{"formula": "MgNiGe3", "sg": "Cmmm", "xc": "r2SCAN", "ħω_p [eV]": 4.78, "Fermi-surface rms average of vF [×10⁵ m/s]": 7.63, "product of resistivity and mean free path [×10⁻¹⁶ Ω m²]": 17.6, "ħω_p,min [eV]": 2.46, "ħω_p (max) [eV]": 5.93, "resistivity scaling figure of merit ρλ for the best axis [×10⁻¹⁶ Ω m²]": 12.0}
{"formula": "InIrSe3", "sg": "C2, monoclinic", "xc": "r2SCAN+rVV10", "calculated bandgap energy [eV]": 0.21}
{"formula": "Ag2La8NRu", "sg": "P-1, triclinic", "xc": "r2SCAN", "average Bader volume per La atom [Å³]": 30.5, "average Bader volume per Ru atom [Å³]": 35.2, "average Bader volume per Ag atom [Å³]": 33.0, "average Bader volume per N atom [Å³]": 15.2}
{"formula": "Cu2Lu2PbS6Sr", "sg": "Amm2, orthorhombic", "xc": "r2SCAN+SOC", "hole effective mass (harmonic mean over directions) [m₀]": 1.192}
{"formula": "amorphous Hf59Nb23Al18 oxide", "xc": "r2SCAN+rVV10", "remark": "a learned potential made the glass", "κ_min (Cahill-Pohl, 300 K) [W/(m·K)]": 1.0, "Cahill-Pohl lower limit to the thermal conductivity at high T [W/(m·K)]": 1.2, "longitudinal sound velocity [km/s]": 5.33, "S-wave velocity [km/s]": 2.77}
{"formula": "RbCrSe2", "sg": "R3m", "xc": "LDA", "maximum local spin moment [μB]": 3.235}
{"formula": "HfIrSn (11-21)", "sg": "P-62m, hexagonal", "case": "outermost layer Ir, subsurface Sn", "xc": "r2SCAN", "work function [eV]": 4.54}
{"formula": "Ag4Au3Mg2", "sg": "C2/m, monoclinic", "xc": "r2SCAN", "volume [Å3/atom]": 17.4}
{"formula": "Cu4InZn", "sg": "F-43m, cubic", "xc": "r2SCAN", "remark": "metallic, and in good metals electrons carry most of the heat", "ratio of bulk to shear moduli (K/G)": 3.98, "longitudinal sound velocity [km/s]": 4.37, "speed of sound (transverse waves) [km/s]": 1.90, "mean sound velocity vm [km/s]": 2.14, "T_Debye [K]": 267, "lower limit of lattice thermal conductivity [W/(m·K)]": 0.79}
{"formula": "Se2SrTl2", "sg": "R-3m, rhombohedral", "case": "temperature: 300", "xc": "r2SCAN+rVV10", "maximum directional lattice thermal conductivity at 300 K from the Boltzmann transport equation with r2SCAN [W/(m·K)]": 1.39, "r2SCAN-BTE orientationally averaged lattice thermal conductivity at 300 K in the isotopically pure limit [W/(m·K)]": 1.26, "four-phonon contribution to the total scattering rate of heat-carrying phonons at 300 K (BTE, r2SCAN) [%]": 10.0, "thermal-conductivity-weighted median phonon mean free path at 300 K from r2SCAN BTE calculations [nm]": 10.0, "lattice thermal conductivity along the a axis at 300 K from the Boltzmann transport equation with r2SCAN [W/(m·K)]": 1.39, "lattice contribution to the thermal conductivity along b at 300 K (Boltzmann transport, r2SCAN meta-GGA) [W/(m·K)]": 1.39}
{"formula": "famatinite (Cu3S4Sb)", "xc": "r2SCAN", "a [angstrom]": 5.371, "length of lattice vector c [angstrom]": 10.74, "density ρ [g/cm^3]": 4.723, "average distance from each atom to its closest neighbor [angstrom]": 2.307, "shortest Sb–X distance (X in the first shell) [angstrom]": 2.439, "longest center-to-vertex distance in the Sb coordination polyhedron [angstrom]": 2.439, "experimental value": "a = 5.382, c = 10.759 Å (powder X-ray diffraction), density = 4.687 g/cm³ (famatinite, 299 K, X-ray density)"}
{"formula": "low-temperature phase manganese bismuthide", "xc": "PBEsol", "ρ (I ∥ a) at 300 K [uOhm cm]": 16, "c-axis resistivity at 300 K [uOhm cm]": 13, "experimental value": "resistivity = 55 μΩ cm (low-temperature phase, NiAs type, single crystal, 298 K)"}